compound	space group	system	expt.	theory	result
wurtzite ZnSe	P63mc, hexagonal	at a pressure of 0.5 GPa	ZnSe (F-43m) at ambient pressure: thermal conductivity 0.19 W/(cm K) (300 K, lattice part), thermal conductivity 19 W/(m K) (300 K); ZnSe (sphalerite, F-43m) at ambient pressure: thermal conductivity 19 W/(m K)	PET-OMat-S (machine-learned potential)	mean phonon thermal conductivity κph at a temperature of 300 K 14.28 W/m·K; basal-plane (⊥ c) lattice thermal conductivity at T = 300 K 14.05 W/m·K; c-axis κ_lat at 300 K 14.73 W/m·K; Tr(κL)/3 at 300 K with zero isotopic mass variance 14.96 W/m·K
InP	-	-	thermal conductivity 0.7 W/(cm K) (zincblende, 300 K)	PBEsol	mean phonon thermal conductivity κph at a temperature of 300 K 66.50 W/m·K; Tr(κL)/3 at 300 K with zero isotopic mass variance 67.25 W/m·K